KLi6IrO6 (R-3m) by r²SCAN -> total magnetic moment per atom 0.00 μB/atom
tetragonal Co2NNiZn (P4/mmm) by r²SCAN -> total magnetic moment per atom 0.61 μB/atom
orthorhombic AsSi6 (Pnma) by r²SCAN -> total magnetic moment per atom 0.00 μB/atom
cubic Ca3CdS4 (P-43m) by r²SCAN -> total magnetic moment per atom 0.00 μB/atom
GdCuGa3 (I4mm) by r²SCAN -> total magnetic moment per atom 0.00 μB/atom
Ca6MgCu22 (Fm-3m) by BEEF-vdW -> total magnetic moment per atom 0.00 μB/atom
NiPNO5 (Pmn21) by r2SCAN+U+rVV10 -> total magnetic moment per atom 0.00 μB/atom
orthorhombic uranium digermanide (Cmmm), biaxially strained by +4.5% in the (100) plane, cell otherwise fixed by GGA-PBEsol -> total magnetic moment per atom 0.63 μB/atom [experiment: unstrained UGe2 (orthorhombic, ferromagnetic, Cmmm): saturation moment per atom = 0.4667 μB]
Sc3Ni2In3 (P-62m) by r²SCAN -> total magnetic moment per atom 0.00 μB/atom
La5CuBi3 (P63/mcm) by r²SCAN (remark: the magnetic order is undecided) -> total magnetic moment per atom 0.30 μB/atom
monoclinic Ag2Mn2NiS6 (C2/m) by r²SCAN -> total magnetic moment per atom 0.00 μB/atom
Li5Ni3Co2O10 (P-1) by r2SCAN+U -> total magnetic moment per atom 0.00 μB/atom
monoclinic O6SiTi3 (C2) by r2SCAN+U -> total magnetic moment per atom 0.00 μB/atom
ScRh2Sn (Fm-3m) by r²SCAN -> total magnetic moment per atom 0.18 μB/atom
rhombohedral CoF6Pt (R-3), ε_biax = +0.8% in the (10-10) plane by r²SCAN -> total magnetic moment per atom 0.38 μB/atom
orthorhombic H2SnTi3 (Ama2) by r²SCAN -> total magnetic moment per atom 0.22 μB/atom
orthorhombic PtTa (Pmma) by r²SCAN -> total magnetic moment per atom 0.00 μB/atom
Ba3AgIn (Cmcm) by r2SCAN+rVV10 -> total magnetic moment per atom 0.00 μB/atom
monoclinic CeCs2Pa2Se6 (C2/m) by r2SCAN+rVV10 -> total magnetic moment per atom 0.36 μB/atom
tetragonal CrGe3Pt4Y2 (P-4m2) by r²SCAN -> total magnetic moment per atom 0.00 μB/atom
monoclinic O4TiV (C2/m) by r2SCAN+U -> total magnetic moment per atom 0.17 μB/atom
rhombohedral V6Zn7 (R-3m) by r²SCAN -> total magnetic moment per atom 0.00 μB/atom
orthorhombic O4VW (Pna2_1) by r2SCAN+U -> total magnetic moment per atom 0.50 μB/atom
monoclinic NaO5SiTa (C2/c) by r2SCAN+rVV10 -> total magnetic moment per atom 0.00 μB/atom
CaZr2Zn9 (R-3m) by r²SCAN -> total magnetic moment per atom 0.16 μB/atom
tetragonal Mn2ScSi2 (I4/mmm), fixed DyMn2Si2 cell by WC -> total magnetic moment per atom 0.70 μB/atom
CeTh2PuS4 (P2/m) by r²SCAN -> total magnetic moment per atom 0.00 μB/atom
(1 0 0) orthorhombic HfNbO8Ti2 surface (Cmmm), 9.9-Å-thick slab by r²SCAN -> total magnetic moment per atom 0.08 μB/atom
Li2MgGeO4 (Pmn21) by r²SCAN -> total magnetic moment per atom 0.00 μB/atom
tetragonal manganese aluminum (P4/mmm), parallel spin alignment by HSE -> total magnetic moment per atom 1.66 μB/atom
monoclinic MgO12P4V (C2/c) by r2SCAN+U -> total magnetic moment per atom 0.17 μB/atom
hexagonal AuGaMg (P-62m) by r²SCAN -> total magnetic moment per atom 0.00 μB/atom